First-principles data

When NdGdO3 in Pna21 is calculated with r²SCAN, with HSE06's ε∞, the maximum zone-center phonon frequency with LO-TO splitting is 593 cm^-1. When Fe on Ta's site in BaTa2O6 in P-31m is calculated with HSE06, the trap level Et − Ev (-2/-3) is 5.10 eV and the trap depth Ec − Et (-2/-3) is 0.83 eV. We ran HSE06 on Fe on Dy's site in Dy2O3 in P-3m1 (remark: 4f levels left out) and found that its trap level Et − Ev (-2/-3) is 5.42 eV and its trap depth Ec − Et (-2/-3) is 0.33 eV. We ran PET-MAD-S 1.6 (machine-learned potential) on cubic Ra2YAsO6 in No. 225 and found that its frequency of the lowest Γ-point optical mode (negative values denote imaginary frequencies) is 106.5 cm^-1. When As on Si's site in BeSiP2 in I-42d is calculated with r²SCAN with HSE06 band edges, the luminescence band width at 300 K for capture of a hole by the defect with charge 0 is 0.23 eV. When tetragonal SrCaB4C4 in No. 97 is calculated with SG4 (remark: doubtful), the average electronic part of the relative permittivity is 14.88 and the isotropically averaged refractive index n(λ → ∞) is 3.857. We ran HSE06 on Pd4InGa3Sn4 in P-43m and found that its bulk modulus is 93 GPa. When I-42d AgGaSe2(101) on I-42d AgInS2(101) is calculated with HSE06 (remark: not checked against measurements), the valence band offset Ev(AgGaSe2) − Ev(AgInS2) is 0.34 eV and the conduction band offset Ec(AgGaSe2) − Ec(AgInS2) is 0.28 eV. We ran r²SCAN+U+rVV10 on trigonal Ni4O3(OH)2 in No. 164 and found that its density ρ is 5.75 g/cm3 and its energy relative to competing phases is 14 meV/atom. When Zr2Pd2Au in Cmcm is calculated with r2SCAN, the Zr 4d PDOS at EF (states/eV/Zr atom) is 0.89, the Pd 4d PDOS at EF (states/eV/Pd atom) is 0.11 and the Au 5d PDOS at EF (states/eV/Au atom) is 0.18. When hexagonal strontium disilicide (SrSi2) in No. 186 (on the lattice of BaSi2) is calculated with r²SCAN+D3(BJ), the computed electronic band gap is 0.0 eV. In the lab, unstrained SrSi2 (P4332) shows a band gap of 0.04 eV (polycrystal, electrical transport). We ran HSE06 on tetragonal Pd2CuSn in No. 123 and found that its bulk modulus is 148 GPa.